[DFT (r2SCAN)] VCo₂B₆ in No. 191: maximum magnetic moment on an individual atom = 1.64 μB, net magnetization = 0.00 T, Fermi-level spin polarization magnitude = 0.0 %, FM stabilisation energy against the most favourable competing order = -136 meV per magnetic atom
[DFT (r2SCAN)] Fe₂CoPtN in No. 123: maximum magnetic moment on an individual atom = 2.77 μB, net magnetization = 1.60 T, Fermi-level spin polarization magnitude = 65 %, FM stabilisation energy against the most favourable competing order = 78 meV per magnetic atom
[DFT (r2SCAN)] La₃ScSb₂ in No. 115 (remark: the magnetic order is undecided): maximum magnetic moment on an individual atom = 0.36 μB, net magnetization = 0.05 T, Fermi-level spin polarization magnitude = 3 %, FM stabilisation energy against the most favourable competing order = -10 meV per magnetic atom
[DFT (r2SCAN)] CeNbSi in No. 129: maximum magnetic moment on an individual atom = 1.08 μB, net magnetization = 0.27 T, Fermi-level spin polarization magnitude = 64 %, FM stabilisation energy against the most favourable competing order = 7 meV per magnetic atom
[r²SCAN+U] LiNiTiO4 in Imma: maximum magnetic moment on an individual atom = 0.99 μB, net magnetization = 0.16 T, FM stabilisation energy against the most favourable competing order = 4.9 meV per magnetic atom
[DFT (r2SCAN)] YMn₂Si₂ in No. 139: maximum magnetic moment on an individual atom = 2.37 μB, net magnetization = 0.00 T, Fermi-level spin polarization magnitude = 0.0 %, FM stabilisation energy against the most favourable competing order = -28 meV per magnetic atom [observed: ordered moment 2.4 μB (for Mn, 80 K, neutron powder diffraction)]
[r²SCAN+U] Tl₂CoI₄ in No. 4: maximum magnetic moment on an individual atom = 2.59 μB, net magnetization = 0.00 T, FM stabilisation energy against the most favourable competing order = -1 meV per magnetic atom
[DFT (r2SCAN)] MnCrTeSeBr in Pnma: maximum magnetic moment on an individual atom = 4.46 μB, net magnetization = 0.75 T, FM stabilisation energy against the most favourable competing order = 10 meV per magnetic atom
[DFT (LDA)] chromium(II) selenide in No. 129 (remark: the magnetic order is undecided): maximum magnetic moment on an individual atom = 0.31 μB, net magnetization = 0.11 T, Fermi-level spin polarization magnitude = 56 %, FM stabilisation energy against the most favourable competing order = 0.0 meV per magnetic atom [observed: CrSe (phase not stated): ordered moment 2.9 μB (for Cr, in the basal plane, only the component perpendicular to c; non-collinear umbrella structure, total moment is larger, neutron diffraction)]
[r²SCAN+U] KTi(SO₄)₂·H₂O in No. 11 (remark: the magnetic order is undecided): maximum magnetic moment on an individual atom = 0.73 μB, net magnetization = 0.00 T, FM stabilisation energy against the most favourable competing order = 0.0 meV per magnetic atom
[r²SCAN+rVV10] K₂FeF₄ in No. 139: maximum magnetic moment on an individual atom = 3.38 μB, net magnetization = 0.00 T, FM stabilisation energy against the most favourable competing order = -50 meV per magnetic atom
[DFT (r2SCAN)] Ba₃RhO₅ in No. 71 (remark: the magnetic order is undecided): maximum magnetic moment on an individual atom = 0.51 μB, net magnetization = 0.08 T, Fermi-level spin polarization magnitude = 100 %, FM stabilisation energy against the most favourable competing order = 0.0 meV per magnetic atom
[r²SCAN+U] Ag₃FeSc₃RhO₉ in No. 25: maximum magnetic moment on an individual atom = 3.73 μB, net magnetization = 0.00 T, FM stabilisation energy against the most favourable competing order = -277 meV per magnetic atom
[r²SCAN+U] Fe2O(PO4) in P4122: maximum magnetic moment on an individual atom = 3.91 μB, net magnetization = 0.00 T, FM stabilisation energy against the most favourable competing order = -54 meV per magnetic atom [observed: Fe2O(PO4) (Pnma): ordered moment 4.22 μB (for Fe, the larger of two iron sites, at 12.1 K)]
[DFT (r2SCAN)] CuMnFeSe₃ in No. 21: maximum magnetic moment on an individual atom = 3.76 μB, net magnetization = 0.00 T, FM stabilisation energy against the most favourable competing order = -410 meV per magnetic atom
[DFT (r2SCAN)] Y₂ScPd in No. 62 (remark: the magnetic order is undecided): maximum magnetic moment on an individual atom = 0.08 μB, net magnetization = 0.05 T, Fermi-level spin polarization magnitude = 10 %, FM stabilisation energy against the most favourable competing order = 3 meV per magnetic atom
[DFT (PBE)] europium carbodiimide in No. 166: maximum magnetic moment on an individual atom = 6.70 μB, net magnetization = 1.22 T, Fermi-level spin polarization magnitude = 99 %, FM stabilisation energy against the most favourable competing order = 6 meV per magnetic atom
[DFT (r2SCAN)] FeRh3 in I4/mmm: maximum magnetic moment on an individual atom = 3.33 μB, net magnetization = 0.00 T, Fermi-level spin polarization magnitude = 0.0 %, FM stabilisation energy against the most favourable competing order = -37 meV per magnetic atom
[DFT (r2SCAN)] FeGa₄N₅ in No. 5: maximum magnetic moment on an individual atom = 3.41 μB, net magnetization = 0.00 T, FM stabilisation energy against the most favourable competing order = -430 meV per magnetic atom
[DFT (r2SCAN)] Gd₂Au in No. 62: maximum magnetic moment on an individual atom = 7.20 μB, net magnetization = 0.00 T, Fermi-level spin polarization magnitude = 0.0 %, FM stabilisation energy against the most favourable competing order = -27 meV per magnetic atom
[r²SCAN+rVV10] TiSiN₂F in No. 160 (remark: the magnetic order is undecided): maximum magnetic moment on an individual atom = 0.47 μB, net magnetization = 0.16 T, Fermi-level spin polarization magnitude = 6 %, FM stabilisation energy against the most favourable competing order = 0.0 meV per magnetic atom
[DFT (r2SCAN)] U₂BeN in No. 63 (remark: the magnetic order is undecided): maximum magnetic moment on an individual atom = 1.77 μB, net magnetization = 0.00 T, Fermi-level spin polarization magnitude = 0.0 %, FM stabilisation energy against the most favourable competing order = -1 meV per magnetic atom
[DFT (r2SCAN)] Heusler Rh₂TiSn (remark: the magnetic order is undecided): maximum magnetic moment on an individual atom = 0.35 μB, net magnetization = 0.18 T, Fermi-level spin polarization magnitude = 2 %, FM stabilisation energy against the most favourable competing order = 2.9 meV per magnetic atom
[DFT (PBEsol)] BaHoCo₂O₆ in No. 146 (remark: 4f moments left out): maximum magnetic moment on an individual atom = 1.45 μB, net magnetization = 0.40 T, Fermi-level spin polarization magnitude = 76 %, FM stabilisation energy against the most favourable competing order = 18 meV per magnetic atom